First-principles data

1. L12 LuPt3 in Pm-3m, #221: MS2 lattice parameter a 4.020 Å; vs lab value: a = 4.027 Å (X-ray powder diffraction)
2. Ba2H2O in Ibam, #72: r2SCAN+rVV10 electron effective mass 0.64 m_e
3. CH7In3O in P-1, #2: LDA (remark: doubtful: it includes the strain energy of another functional's geometry) formation energy 0.19 eV atom⁻¹
4. FeAu3F7 in Cmmm: TPSS total magnetic moment per atom 0.36 μB per atom
5. AgLaOTe in P4/nmm, #129: perturbation theory (r2SCAN) electronic dielectric constant supplied to AMSET 7.5
6. Ba10Bi4O3(103) surface in I4/mmm, #139, outermost layer a half layer of Ba, subsurface BaO: r2SCAN+rVV10 change in distance of the outermost Ba atoms from the slab midplane on relaxation 0.00 Å
7. Mg3P2 (magnesium phosphide) in Ia-3, #206: r²SCAN one-dimensional r.m.s. amplitude of vibration of magnesium atoms at 0 K 0.059 Å, one-dimensional r.m.s. amplitude of vibration of phosphorus atoms at 0 K 0.051 Å
8. As2B4NP in P-4m2, #115: HSE06 theoretical band gap Eg 1.22 eV
9. NTi2Zr in Cmmm, #65: r²SCAN r2SCAN λ⟨ω²⟩ with spin-orbit correction where applied 329 meV², r2SCAN logarithmically averaged phonon energy ħω_log, with the spin-orbit coupling correction if any 29.0 meV
10. ZrO2-HfO2-Al2O3-Y2O3 glass (molar ratio 44.4:32.1:14.2:9.3): r2SCAN+rVV10 (remark: a learned potential made the glass) specific heat capacity in the harmonic approximation at 500 K 0.486 J g⁻¹ K⁻¹, specific heat capacity in the harmonic approximation at 600 K 0.503 J g⁻¹ K⁻¹
11. Cu2NiSnSe4 (CNTSe) in P1, #1: HSE06 theoretical band gap Eg 1.05 eV; vs lab value: Cu2NiSnSe4 (I-4): band gap 1.1 eV (powder, diffuse reflectance)
12. FLa3Mo4O16 in P-1, #2: r²SCAN bulk modulus B0 64 GPa
13. Hf4InN in P2/m, #10: r²SCAN interband contribution to ε2 at 0.5 eV 54, interband contribution to ε2 at 0.75 eV 44, interband contribution to ε2 at 1 eV 34, interband contribution to ε2 at 1.25 eV 31, interband contribution to ε2 at 1.5 eV 25, interband contribution to ε2 at 2 eV 20
14. Pt4Ti3 in I4/mmm, #139: r²SCAN lattice parameter a 3.345 Å, lattice constant c 19.91 Å, calculated density 13.77 g/cc, mean nearest-neighbor separation 2.632 Å, minimum distance from Ti to its nearest neighbors 2.578 Å, largest Ti–ligand distance in the first coordination shell 3.345 Å
15. Nb6RhPt5 in Immm: r²SCAN N(EF) with SOC 0.54 per eV per atom, binding energy per atom relative to free atoms (SOC included) 6.44 eV atom⁻¹
16. Cd4S3Se in R3m, #160: r2SCAN with spin–orbit coupling intrinsic S at T = 600 K (DOS scattering model) -934 μV/K, intrinsic S at T = 900 K (DOS scattering model) -630 μV/K
17. Ge2SeS in P21/m, F on S's site, in the growth that favours it most: r2SCAN+rVV10 with HSE06 band edges (remark: further charges may be stable) defect formation enthalpy with the Fermi energy at midgap 1.34 eV
18. C11H10Br2O2 in P-1, #2: r2SCAN+rVV10 mh* (12° from a) 5.8 m_e, hole mass 11° off the (010) normal 8.9 m_e
19. La5O12V2 in C2, #5, 300 K: r2SCAN+U phonon thermal conductivity (κph) 2.3 W/m-K, isotope-pure lattice thermal conductivity (LTC) 2.3 W/m-K, phonon thermal conductivity for a grain size of 100 nm 1.9 W/m-K, phononic thermal diffusivity 1.0 mm²/s, CV 2.23 MJ/(m³ K), heat-capacity-weighted anharmonic linewidth (% of frequency) 4.6
20. Cd4HgO5 in C2/m, #12: r²SCAN interband threshold energy Eib 1.48 eV, absorptance averaged over the solar spectrum in the opaque limit 79 %, light transmittance τv of a 10 nm layer 68 %, width of the hyperbolic region 0.00 eV, average interband ε₂ between 800 and 2500 nm 0.23
21. amorphous Ta73Ti19Zr8 oxide: r2SCAN+rVV10 (remark: a learned potential made the glass) average Born effective charge of O -2.53 e, average Born effective charge of Ta 6.33 e, average Born effective charge of Ti 4.85 e, average Born effective charge of Zr 5.49 e
22. Ga2Te5 in Cmc21, interstitial H: HSE06 (1+/1-) transition level above the valence band 0.67 eV, (1+/1-) transition level below the conduction band 0.57 eV
23. CuPt in C2/m, #12: PBEsol volume 13.4 Å^3/atom
24. AsCaK in P4/nmm, #129: r2SCAN+rVV10 (remark: has imaginary modes) frequency of the most unstable phonon mode -13 1/cm, frequency of the highest phonon mode 266 1/cm, highest zone-centre LO frequency 238 1/cm